When a-Si0.85Mg0.15O1.85 is calculated with r2SCAN+rVV10 (remark: a learned potential made the glass), the κ_min (Cahill-Pohl, 300 K) is 1.0 W/m-K, the glass-limit thermal conductivity from Cahill's formula for T ≫ ΘD is 1.2 W/m-K, the longitudinal sound velocity vl is 5.87 km/s and the shear sound velocity is 3.47 km/s. When ordered GaAl2O5 (100) (Pnnm, orthorhombic) is calculated with r2SCAN, the surface ionization potential is 7.37 eV. When L10 VRh is calculated with HSE12, the cell volume per atom is 13.1 Å³ per atom. In the lab, it shows a volume of 13.58 Å³/atom (diffraction). We ran r2SCAN on Zr4RhCu (I422, tetragonal) and found that its calculated VBM–CBM gap is 0.00 eV. When rock-salt ScS (Fm-3m, cubic) is calculated with r2SCAN, for the best-conducting or the mean polarisation, the energy of the first plasmon for the polarisation of highest conductivity or averaged over polarisations is 2.85 eV. We ran r2SCAN+rVV10 with HSE06 band edges on Eu_Hg in ordered Mg0.25Hg0.25Cd0.5S (I-42m, tetragonal) (at the chemical potential limit most favorable to the defect) and found that its defect formation energy ΔHD,q (q = +1, EF = EV) is 0.20 eV and its defect formation energy ΔHD,q (q = 0, EF = EV) is 1.05 eV. We ran r2SCAN on Mg5Si (R-3m) and found that its magnetic moment per atom is 0.00 μB/atom. When SrRu2Te5 (Pca21) is calculated with r2SCAN, the magnetic moment per atom is 0.00 μB/atom. When interstitial vanadium in beta-AgVO3 (Cm, monoclinic) is calculated with DD-RSH-CAM (remark: further charges may be stable), the trap depth Ec − Et (5+/3+) is 3.47 eV and the trap depth Ec − Et (2+/+) is 3.03 eV. When In4N2PAs (I-4) (+1.5% biaxial strain in the (001) plane) is calculated with PET-OMAD-S (machine-learned potential), the strain energy is 2.560 meV per atom and the avg. in-plane stress (+ = tension) is 1.375 GPa. When rutile SnO2 is calculated with r2SCAN, the E_f is -1.87 eV per atom. Experimentally, SnO2 (P42/mnm) has a formation enthalpy of -580.7 kJ/mol (tetragonal, 298 K). We ran r2SCAN on KRuO3 (R-3, rhombohedral) and found that its E_above_hull is 31 meV per atom, its atomisation energy per atom is 4.53 eV per atom and its ρ is 4.29 g/cm3.